Computed values

- Ba2NiNpS5 in #36: r2SCAN+rVV10 shifted to the HSE06 gap refractive index at long wavelengths 2.41, electronic permittivity 5.80, refractive index at 589 nm 2.69, birefringence at long wavelengths 0.206, birefringence at 589 nm 0.451, onset of direct absorption at 1 per μm 2.06 eV
- Tl2AgBiF6 in C2/m: r2SCAN shifted to the HSE06 gap refractive index at long wavelengths 1.82, electronic permittivity 3.31, refractive index at 589 nm 1.86, birefringence at long wavelengths 0.015, birefringence at 589 nm 0.018, Abbe number 27
- Mg5SnO4(BO3)2 in C2/m: r2SCAN shifted to the HSE06 gap refractive index at long wavelengths 1.70, electronic permittivity 2.90, refractive index at 589 nm 1.72, birefringence at long wavelengths 0.026, birefringence at 589 nm 0.027, Abbe number 62
- YbI2 in P-3m1: r2SCAN shifted to the HSE06 gap with spin–orbit coupling refractive index at long wavelengths 2.01, electronic permittivity 4.03, refractive index at 589 nm 2.16, birefringence at long wavelengths 0.161, birefringence at 589 nm 0.303, onset of direct absorption at 1 per μm 2.61 eV
- (NH4)2Mg(SO4)2·6H2O in #14: r2SCAN+rVV10 shifted to the HSE06 gap refractive index at long wavelengths 1.49, electronic permittivity 2.22, refractive index at 589 nm 1.50, birefringence at long wavelengths 0.011, birefringence at 589 nm 0.011, Abbe number 87; vs experimental value: refractive index = 1.4716 (boussingaultite, at 589 nm, least principal value), size of the birefringence = 0.007 (boussingaultite, at 589 nm)
- LuPS4 in #2: r2SCAN+rVV10 shifted to the HSE06 gap refractive index at long wavelengths 2.31, electronic permittivity 5.33, refractive index at 589 nm 2.40, birefringence at long wavelengths 0.166, birefringence at 589 nm 0.191, Abbe number 19
- NaLiPaCl6 in #163: r2SCAN+rVV10 shifted to the HSE06 gap refractive index at long wavelengths 1.70, electronic permittivity 2.87, refractive index at 589 nm 1.72, birefringence at long wavelengths 0.021, birefringence at 589 nm 0.023, Abbe number 46
- BaSO4 in P21/c: r2SCAN shifted to the HSE06 gap refractive index at long wavelengths 1.64, electronic permittivity 2.69, refractive index at 589 nm 1.65, birefringence at long wavelengths 0.027, birefringence at 589 nm 0.028, Abbe number 77; vs experimental value: BaSO4 (baryte, Pnma): refractive index = 1.648 (at 589.3 nm); BaSO4 (barytes, Pnma): size of the birefringence = 0.012 (at 589 nm, gamma minus alpha)
- Na3Sc3HfO8 in R-3m: r2SCAN shifted to the HSE06 gap refractive index at long wavelengths 1.83, electronic permittivity 3.36, refractive index at 589 nm 1.86, birefringence at long wavelengths 0.132, birefringence at 589 nm 0.141, Abbe number 42
- Cs3ReH8 in #121: r2SCAN shifted to the HSE06 gap refractive index at long wavelengths 1.86, electronic permittivity 3.46, refractive index at 589 nm 1.92, birefringence at long wavelengths 0.033, birefringence at 589 nm 0.052, Abbe number 16
- PbAlPuO6 in #163: r2SCAN shifted to the HSE06 gap refractive index at long wavelengths 2.39, electronic permittivity 5.69, refractive index at 589 nm 2.70, birefringence at long wavelengths 0.091, birefringence at 589 nm 0.011, onset of direct absorption at 1 per μm 2.31 eV
- Rb2NaDyCl6 in #225: r2SCAN+rVV10 shifted to the HSE06 gap (remark: 4f levels left out) refractive index at long wavelengths 1.65, electronic permittivity 2.72, refractive index at 589 nm 1.67, Abbe number 43, onset of direct absorption at 1 per μm 6.67 eV, theoretical onset above band gap 0.17 eV
- La(SO4)Cl in #14: r2SCAN shifted to the HSE06 gap refractive index at long wavelengths 1.74, electronic permittivity 3.03, refractive index at 589 nm 1.76, birefringence at long wavelengths 0.024, birefringence at 589 nm 0.026, Abbe number 58
- BaZn2As2 in #164: r2SCAN shifted to the HSE06 gap refractive index at long wavelengths 3.29, electronic permittivity 10.8, refractive index at 589 nm 4.22, birefringence at long wavelengths 0.024, birefringence at 589 nm 0.093, onset of direct absorption at 1 per μm 1.55 eV
- WMo2Se2S4 in #156: r2SCAN+rVV10 shifted to the HSE06 gap refractive index at long wavelengths 3.43, electronic permittivity 11.8, refractive index at 589 nm 4.38, birefringence at long wavelengths 0.777, birefringence at 589 nm 1.731, onset of direct absorption at 1 per μm 1.93 eV
- α-Zn2V2O7 in #15: r2SCAN shifted to the HSE06 gap refractive index at long wavelengths 2.05, electronic permittivity 4.19, refractive index at 589 nm 2.12, birefringence at long wavelengths 0.124, birefringence at 589 nm 0.136, Abbe number 20
- ZrNI in R-3m: r2SCAN shifted to the HSE06 gap with spin–orbit coupling refractive index at long wavelengths 2.62, electronic permittivity 6.84, refractive index at 589 nm 2.80, birefringence at long wavelengths 0.018, birefringence at 589 nm 0.025, onset of direct absorption at 1 per μm 2.55 eV
- Rb3Np3ZrSe8 in #166: r2SCAN+rVV10 shifted to the HSE06 gap refractive index at long wavelengths 2.50, electronic permittivity 6.24, refractive index at 589 nm 2.17, birefringence at long wavelengths 0.462, birefringence at 589 nm 0.151, onset of direct absorption at 1 per μm 1.54 eV
- KHg2PdBr8 in #2: r2SCAN+rVV10 shifted to the HSE06 gap refractive index at long wavelengths 2.39, electronic permittivity 5.71, refractive index at 589 nm 2.75, birefringence at long wavelengths 0.110, birefringence at 589 nm 0.604, onset of direct absorption at 1 per μm 1.59 eV
- C16H18RuS2 in #2: r2SCAN+rVV10 shifted to the HSE06 gap refractive index at long wavelengths 1.96, electronic permittivity 3.83, refractive index at 589 nm 2.04, birefringence at long wavelengths 0.214, birefringence at 589 nm 0.250, Abbe number 14
- CsBrO3 in #160: r2SCAN shifted to the HSE06 gap refractive index at long wavelengths 1.73, electronic permittivity 3.00, refractive index at 589 nm 1.76, birefringence at long wavelengths 0.192, birefringence at 589 nm 0.208, Abbe number 40; vs experimental value: refractive index = 1.601 (powder, at 589 nm, along c, grain immersion in white light)
- AuAl5S8 in #216: r2SCAN shifted to the HSE06 gap refractive index at long wavelengths 2.54, electronic permittivity 6.43, refractive index at 589 nm 2.71, onset of direct absorption at 1 per μm 2.36 eV, theoretical onset above band gap 0.29 eV, onset of direct absorption at 10 per μm 3.83 eV
- Ga2SbS4 in I4/m: r2SCAN+rVV10 shifted to the HSE06 gap refractive index at long wavelengths 2.70, electronic permittivity 7.26, refractive index at 589 nm 2.53, birefringence at long wavelengths 0.308, birefringence at 589 nm 0.529, onset of direct absorption at 1 per μm 1.81 eV
- Sr7Ir4O15 in P21: r2SCAN shifted to the HSE06 gap refractive index at long wavelengths 2.47, electronic permittivity 6.09, refractive index at 589 nm 2.37, birefringence at long wavelengths 0.591, birefringence at 589 nm 0.924, onset of direct absorption at 1 per μm 1.44 eV
- RbTl2Np3O12 in #166: r2SCAN shifted to the HSE06 gap refractive index at long wavelengths 2.19, electronic permittivity 4.81, refractive index at 589 nm 2.33, birefringence at long wavelengths 0.082, birefringence at 589 nm 0.187, onset of direct absorption at 1 per μm 3.10 eV
- ZrSnSeS3 in #31: r2SCAN+rVV10 shifted to the HSE06 gap refractive index at long wavelengths 2.93, electronic permittivity 8.60, refractive index at 589 nm 3.34, birefringence at long wavelengths 0.413, birefringence at 589 nm 0.771, onset of direct absorption at 1 per μm 1.50 eV
- PtGe2Te2Se2 in #12: r2SCAN shifted to the HSE06 gap with spin–orbit coupling refractive index at long wavelengths 4.39, electronic permittivity 19.3, refractive index at 589 nm 4.38, birefringence at long wavelengths 1.422, birefringence at 589 nm 0.990, onset of direct absorption at 1 per μm 0.50 eV
- CsTlBr2 in #166: r2SCAN+rVV10 shifted to the HSE06 gap refractive index at long wavelengths 1.86, electronic permittivity 3.46, refractive index at 589 nm 1.91, birefringence at long wavelengths 0.021, birefringence at 589 nm 0.025, Abbe number 22
- Be2SnSiAs4 in I-4: r2SCAN shifted to the HSE06 gap refractive index at long wavelengths 3.20, electronic permittivity 10.2, refractive index at 589 nm 3.68, birefringence at long wavelengths 0.087, birefringence at 589 nm 0.139, onset of direct absorption at 1 per μm 1.99 eV
- SmAlO3 in Pnma: r2SCAN shifted to the HSE06 gap refractive index at long wavelengths 1.96, electronic permittivity 3.83, refractive index at 589 nm 1.98, birefringence at long wavelengths 0.033, birefringence at 589 nm 0.035, Abbe number 55
- CdV2O6 in #12: r2SCAN shifted to the HSE06 gap refractive index at long wavelengths 2.10, electronic permittivity 4.42, refractive index at 589 nm 2.18, birefringence at long wavelengths 0.132, birefringence at 589 nm 0.135, Abbe number 20
- alpha-LaS2: r2SCAN shifted to the HSE06 gap refractive index at long wavelengths 2.72, electronic permittivity 7.39, refractive index at 589 nm 2.98, birefringence at long wavelengths 0.276, birefringence at 589 nm 0.450, onset of direct absorption at 1 per μm 2.70 eV